{"compound": "La4Bi2O3", "space_group": "P42/nnm, #134", "method": "r2SCAN+rVV10", "mean atomic volume [Å³/atom]": 24.9}
{"compound": "MnZr3Se6", "space_group": "R-3, #148", "method": "r2SCAN", "⟨q_Bader⟩(Mn) [e]": 1.09, "⟨q_Bader⟩(Zr) [e]": 1.88, "⟨q_Bader⟩(Se) [e]": -1.12}
{"compound": "BaMg9In3", "space_group": "C2/m, #12", "method": "r2SCAN", "bulk modulus B0 [GPa]": 39}
{"compound": "Bi2Ga4O9", "space_group": "Pbam", "method": "r2SCANh", "calculated Eg^dir [eV]": 4.23, "D_calc [g/cm³]": 7.20, "decomposition energy ΔEd (compound minus competing phases) [meV/atom]": -23, "experiment": "band gap = 2.75 eV (powder)"}
{"compound": "Na2UO4 (sodium monouranate)", "space_group": "P2/m, #10", "method": "r2SCAN+rVV10", "calculated band gap [eV]": 1.53}
{"compound": "Ca3AlN3", "space_group": "P21/c, #14", "system": "point defect Al_N, Wyckoff 4e, x = 0.34, y = 0.07, z = 0.68", "method": "DD-RSH-CAM", "(4+/3+) level relative to the valence band maximum [eV]": 1.92, "(4+/3+) level's depth below the conduction band minimum [eV]": 2.12, "(3+/1+) level relative to the valence band maximum [eV]": 2.52, "(3+/1+) level's depth below the conduction band minimum [eV]": 1.52, "(1-/2-) level relative to the valence band maximum [eV]": 3.26, "(1-/2-) level's depth below the conduction band minimum [eV]": 0.77}
{"compound": "Hf3SnO8", "space_group": "P2", "method": "r2SCAN", "ΔHf [eV atom⁻¹]": -3.29}
{"compound": "Zr3Ir2PdZnAl2", "space_group": "Amm2, #38", "method": "r2SCAN", "ρλ along the worst axis [×10⁻¹⁶ Ω m²]": 42.6}
{"compound": "InTa3O9", "space_group": "P21/m, #11", "system": "CB electrons", "method": "HSE06 + spin-orbit coupling", "thermoelectric power (TEP) at 600 K with doping of 1e+18 per cubic centimetre [uV/K]": -600, "thermoelectric power (TEP) at 600 K with doping of 1e+19 per cubic centimetre [uV/K]": -403, "thermoelectric power (TEP) at 600 K with doping of 1e+20 per cubic centimetre [uV/K]": -217, "thermoelectric power (TEP) at 600 K with doping of 1e+21 per cubic centimetre [uV/K]": -90}
{"compound": "V2Re", "space_group": "I4/mmm, #139", "method": "r2SCAN", "Vzz at the V nucleus [×10²¹ V/m²]": 0.27, "vanadium electric field gradient (EFG) asymmetry parameter": 0.00, "unsigned quadrupole coupling constant (QCC) of V [MHz]": 0.344, "highest NQR transition frequency for V [MHz]": 0.074, "Vzz at the Re nucleus [×10²¹ V/m²]": -2.31, "rhenium electric field gradient (EFG) asymmetry parameter": 0.00}
{"compound": "C54-titanium disilicide", "system": "under uniaxial strain of -1.2% in the [001] direction", "method": "r2SCAN", "average DOS within approximately ±0.2 eV of the Fermi level [states/eV per atom]": 0.340, "orientationally averaged unscreened plasma frequency [eV]": 5.350, "(ρλ)_avg over directions [10⁻¹⁶ Ω m²]": 12.04, "longitudinal stress in uniaxial tension (+) or compression (−) [GPa]": -4.803, "experiment": "unstrained TiSi2 (Fddd): plasma energy = 4.2 eV (optical)"}
{"compound": "BaNiUS3", "space_group": "Cmcm", "method": "r2SCAN", "hole effective density of states (Nv) at 300 K [cm^-3]": 5e+19, "valence-band separation Ev1 − Ev2 within the VBM spin channel [eV]": 0.12, "magnitude of the VBM offset between spin channels [eV]": 0.46}
{"compound": "CsKP2O4", "space_group": "C2, #5", "method": "r2SCAN", "softest optical mode frequency at q = 0 (negative if unstable) [cm⁻¹]": -197.6, "ε∞ (isotropic average)": 2.984, "direction-averaged n(0)": 1.728}
{"compound": "SnSi2Ge3", "space_group": "P3m1, #156", "method": "PET-OMat-S (machine-learned potential)", "modulus of rigidity (Hill average) [GPa]": 38.36, "isotropic Young's modulus in the Voigt–Reuss–Hill (VRH) scheme [GPa]": 94.62, "C11 [GPa]": 113.0, "C12 [GPa]": 33.47, "C13 [GPa]": 27.72, "C33 [GPa]": 128.7}
{"compound": "SrMg2BiSb", "space_group": "P3m1", "system": "at 600 K", "method": "r2SCAN+rVV10", "frequency at which the normalised accumulated lattice thermal conductivity reaches 50% [cm⁻¹]": 46, "frequency at which the normalised accumulated lattice thermal conductivity reaches 90% [cm⁻¹]": 86}
{"compound": "Tl2SiS3", "space_group": "P-1, #2", "system": "point defect P_Si", "method": "DD-RSH-CAM", "(1+/1-) level relative to the valence band maximum [eV]": 1.75, "(1+/1-) level's depth below the conduction band minimum [eV]": 1.17}